Q: What does r2SCAN+U give for AcAsCrO6 in C2?
A: The volume is 12.9 Å³ per atom.

Task: estimate the r2SCAN result for Ni3PdTl8 in Pm-3m.
Answer: volume 22.4 Å³ per atom

Q: What does optB86b-vdW give for Ca7LaN3 in P3m1?
A: The volume is 26.0 Å³ per atom.

Q: What does r2SCAN give for CoIn8Mg2 in P4/mmm?
A: The volume is 22.7 Å³ per atom.

Q: What does B3PW91 give for β-cristobalite-type germania in I-42d?
A: The volume is 16.8 Å³ per atom.
In the lab, GeO2 (P42/mnm) shows a volume of 9.26 Å³/atom (diffraction).

Q: What does AM05 give for chalcopyrite CdGeAs2 in I-42d (-1.5% uniaxial strain along [110])?
A: The volume is 25.1 Å³ per atom.

Task: estimate the SevenNet-0 (machine-learned potential) result for indium vanadate in F-43m.
Answer: volume 27.7 Å³ per atom
In the lab, InVO4 (Cmcm) shows a volume of 13.53 Å³/atom (diffraction).

Task: estimate the r2SCAN result for C3Ge3Sc4Ta2 in C2/c.
Answer: volume 15.6 Å³ per atom

Task: estimate the PBEsol result for GeO4Ti in I-4m2.
Answer: volume 11.1 Å³ per atom

Task: estimate the r2SCAN result for Hf2CuAg3 in P4mm.
Answer: volume 17.6 Å³ per atom

Task: estimate the r2SCAN+rVV10 result for AcCeNa2S4 in P2/m.
Answer: volume 25.7 Å³ per atom

Q: What does PBEsol give for AsGa4In3P6 in R3m ((0001)-plane biaxial strain: -3%)?
A: The volume is 21.7 Å³ per atom.

Q: What does MS2 give for InOY3 in Pm-3m?
A: The volume is 21.5 Å³ per atom.

Q: What does r2SCAN give for Sc3TeSe in P21/m?
A: The volume is 23.7 Å³ per atom.

Q: What does r2SCAN give for ErMn2 in P63/mmc?
A: The volume is 19.4 Å³ per atom.
When it is measured, the volume is 17.35 Å³/atom (diffraction).

Q: What does LDA give for BaIrGeO6 in P312 (remark: not the ground state; doubtful)?
A: The volume is 13.9 Å³ per atom.